Simulation summary

Zn2P2S6 (space group C2/m)
functional: vdW-DF3-opt2
cell parameter a: 5.957 Å
cell parameter along the b axis: 10.316 Å
c lattice constant: 6.699 Å
β: 107.13 °
observed: a = 5.98, b = 10.347, c = 6.806 Å (295 K, powder XRD, on the paper's own axes)

Ni12AlAgCu2 (space group #2), -1.5% biaxial strain in the (010) plane
functional: r2SCAN
cell parameter a: 4.256 Å
cell parameter along the b axis: 6.718 Å
c lattice constant: 6.550 Å
calculated density: 9.114 g/cm^3
average distance from each atom to its closest neighbor: 2.435 Å
minimum first-shell coordination distance d_min of Ag: 2.515 Å

HfZr4Ti2N7 (space group #160), C dopant on a N site (C_{N}) (site 2 of 7), 4.76% C
functional: r2SCAN
cell parameter a: 3.180 Å
c lattice constant: 54.31 Å
average distance from the dopant site to its 6 nearest neighbors: 2.262 Å
ΔV_atom/V_atom: 0.439 %

Ba4AgIn (space group P4/mmm)
functional: r2SCAN
cell parameter a: 4.205 Å
c lattice constant: 15.76 Å
calculated density: 4.601 g/cm^3
average distance from each atom to its closest neighbor: 3.579 Å
minimum interatomic distance: 3.542 Å

HoCuAs2 (space group #129)
functional: PBEsol
cell parameter a: 3.872 Å
c lattice constant: 9.553 Å
calculated density: 8.772 g/cm^3
average distance from each atom to its closest neighbor: 2.642 Å
minimum interatomic distance: 2.463 Å
observed: a = 3.868 Å (powder X-ray diffraction)

InGaO3 (space group R3c), +0.75% biaxial strain in the (0001) plane
functional: r2SCAN
cell parameter a: 5.292 Å
c lattice constant: 13.71 Å
calculated density: 6.966 g/cm^3
average distance from each atom to its closest neighbor: 1.981 Å
minimum first-shell coordination distance d_min of O: 1.945 Å
first-shell O bond distance (max.): 2.254 Å

MnNi2In3 (space group #123), at 4.5 GPa
functional: PBEsol
cell parameter a: 3.026 Å
c lattice constant: 9.800 Å
calculated density: 9.566 g/cm^3
average distance from each atom to its closest neighbor: 2.673 Å
minimum first-shell coordination distance d_min of In: 2.652 Å
first-shell In bond distance (max.): 3.146 Å

cubic perovskite BaNbO3 (space group #221)
functional: r2SCAN
cell parameter a: 4.100 Å
observed: a = 4.039 Å (diffraction)

ordered Cs0.5Rb0.5Br (space group #166), at 3 GPa
functional: r2SCAN
cell parameter a: 4.729 Å
c lattice constant: 23.91 Å
calculated density: 4.068 g/cm^3
average distance from each atom to its closest neighbor: 3.341 Å
average Rb-site bond length (6 nearest neighbors): 3.301 Å

Hg3Zn3SSe5 (space group #156)
functional: r2SCAN
cell parameter a: 4.138 Å
c lattice constant: 20.66 Å
calculated density: 6.638 g/cm^3
average distance from each atom to its closest neighbor: 2.511 Å
minimum first-shell coordination distance d_min of Zn: 2.450 Å
first-shell Zn bond distance (max.): 2.510 Å

RuCoCuAl (space group #99)
functional: PBEsol
cell parameter a: 2.914 Å
c lattice constant: 5.678 Å
calculated density: 8.629 g/cm^3
average distance from each atom to its closest neighbor: 2.475 Å
minimum first-shell coordination distance d_min of Cu: 2.445 Å
first-shell Cu bond distance (max.): 3.004 Å

Ni7B3 (space group P63mc)
functional: r2SCAN
cell parameter a: 6.924 Å
c lattice constant: 4.309 Å

Nd2InTl (space group #123)
functional: PBEsol
cell parameter a: 3.835 Å
c lattice constant: 7.667 Å
calculated density: 8.949 g/cm^3
average distance from each atom to its closest neighbor: 3.317 Å
mean Tl–neighbor distance (8 nearest neighbors): 3.328 Å

Ag7In (space group Fm-3m)
functional: r2SCAN
cell parameter a: 8.289 Å
calculated density: 10.14 g/cm^3
average distance from each atom to its closest neighbor: 2.931 Å

SnF2Cl2 (space group #13), at 4.5 GPa
functional: r2SCAN+D3(BJ)
cell parameter a: 4.832 Å
cell parameter along the b axis: 7.416 Å
c lattice constant: 4.963 Å
calculated density: 4.255 g/cm^3
average distance from each atom to its closest neighbor: 2.138 Å
average Sn-site bond length (2 nearest neighbors): 2.045 Å

V4NiPd (space group #65), -1.5% biaxial strain in the (001) plane
functional: r2SCAN
cell parameter a: 3.907 Å
cell parameter along the b axis: 11.89 Å
c lattice constant: 3.317 Å
calculated density: 7.949 g/cm^3
average distance from each atom to its closest neighbor: 2.563 Å
minimum first-shell coordination distance d_min of V: 2.563 Å

Mg3PdAl3Ge2 (space group #189)
functional: r2SCAN
cell parameter a: 6.731 Å
c lattice constant: 4.020 Å
calculated density: 4.270 g/cm^3
average distance from each atom to its closest neighbor: 2.637 Å

Pb2MgSnS4 (space group #25)
functional: r2SCAN
cell parameter a: 3.991 Å
cell parameter along the b axis: 5.822 Å
c lattice constant: 8.245 Å
calculated density: 5.943 g/cm^3
average distance from each atom to its closest neighbor: 2.777 Å

M'-yttrium tantalate, -1.5% biaxial strain in the (010) plane
functional: r2SCAN
cell parameter a: 5.039 Å
cell parameter along the b axis: 5.540 Å
c lattice constant: 5.226 Å
calculated density: 7.650 g/cm^3
average distance from each atom to its closest neighbor: 1.963 Å
minimum first-shell coordination distance d_min of Ta: 1.863 Å
observed: YTaO4 (M' monoclinic, P2/c): density 7.55 g/cm³ (lightly doped phosphor); YTaO4 (P2/c): a = 5.109, c = 5.296 Å (powder, synchrotron X-ray diffraction, on the paper's own axes)

In2B3N4As (space group #44)
functional: r2SCAN+D3(BJ)
cell parameter a: 2.697 Å
cell parameter along the b axis: 2.930 Å
c lattice constant: 29.00 Å
calculated density: 5.695 g/cm^3
average distance from each atom to its closest neighbor: 1.754 Å
minimum first-shell coordination distance d_min of In: 2.083 Å

V8O15 (space group #2), +1.5% uniaxial strain along [010]
functional: r2SCAN
cell parameter a: 5.403 Å
cell parameter along the b axis: 7.096 Å
c lattice constant: 13.09 Å
calculated density: 4.690 g/cm^3
average distance from each atom to its closest neighbor: 1.857 Å
minimum first-shell coordination distance d_min of V: 1.729 Å
observed: V8O15 (P-1): a = 5.431, b = 7.015, c = 13.147 Å (single crystal, single-crystal X-ray diffraction, on the paper's own axes)

Sc3RuCoAl3Ga (space group P-6)
functional: r2SCAN
cell parameter a: 7.330 Å
c lattice constant: 3.218 Å
calculated density: 4.940 g/cm^3
average distance from each atom to its closest neighbor: 2.597 Å

BeMgCd2Te4 (space group P-42m), -1.6% biaxial strain in the (001) plane
functional: r2SCAN
cell parameter a: 6.222 Å
c lattice constant: 6.397 Å
calculated density: 5.154 g/cm^3
average distance from each atom to its closest neighbor: 2.607 Å
minimum first-shell coordination distance d_min of Te: 2.487 Å
first-shell Te bond distance (max.): 2.822 Å

Na5Al3F14 (space group P4/mnc)
functional: B3LYP
cell parameter a: 7.079 Å
c lattice constant: 10.480 Å
observed: a = 7.014, c = 10.402 Å (diffraction)

Hf5Fe4Cu (space group #123)
functional: PBEsol
cell parameter a: 3.094 Å
c lattice constant: 15.86 Å
calculated density: 12.90 g/cm^3
average distance from each atom to its closest neighbor: 2.690 Å

Nb5Fe4Si4 (space group #87)
functional: r2SCAN
cell parameter a: 10.03 Å
c lattice constant: 3.554 Å

Sn3Pb5O12 (space group #1), +1% biaxial strain in the (001) plane
functional: r2SCAN
cell parameter a: 5.600 Å
cell parameter along the b axis: 7.607 Å
c lattice constant: 7.709 Å
calculated density: 8.731 g/cm^3
average distance from each atom to its closest neighbor: 2.124 Å
minimum first-shell coordination distance d_min of O: 2.014 Å

C6H8N3O5Re (space group #2), at 6 GPa
functional: r2SCAN+D3(BJ)
cell parameter a: 4.664 Å
cell parameter along the b axis: 8.735 Å
c lattice constant: 9.723 Å
calculated density: 3.396 g/cm^3
average distance from each atom to its closest neighbor: 1.224 Å
first-shell Re bond distance (max.): 1.735 Å

NaAg2InCl6 (space group R3)
functional: r2SCAN
cell parameter a: 6.809 Å
c lattice constant: 18.15 Å
calculated density: 3.870 g/cm^3
average distance from each atom to its closest neighbor: 2.581 Å
minimum first-shell coordination distance d_min of Cl: 2.533 Å
first-shell Cl bond distance (max.): 2.957 Å

LaRhGa3 (space group #42)
functional: PBEsol
cell parameter a: 6.075 Å
cell parameter along the b axis: 6.061 Å
c lattice constant: 10.47 Å
calculated density: 7.766 g/cm^3
average distance from each atom to its closest neighbor: 2.596 Å
mean Rh–neighbor distance (5 nearest neighbors): 2.463 Å

Sc3Zr2TiCo6 (space group Cmmm), -2.4% biaxial strain in the (001) plane
functional: r2SCAN
remark: doubtful
cell parameter a: 4.329 Å
cell parameter along the b axis: 12.99 Å
c lattice constant: 6.409 Å
calculated density: 6.622 g/cm^3
average distance from each atom to its closest neighbor: 2.642 Å
minimum first-shell coordination distance d_min of Ti: 2.615 Å

Ca2ZnSi2O7 (space group #113)
functional: PBE0
cell parameter a: 7.831 Å
c lattice constant: 5.009 Å
observed: a = 7.827, c = 5.014 Å (hardystonite)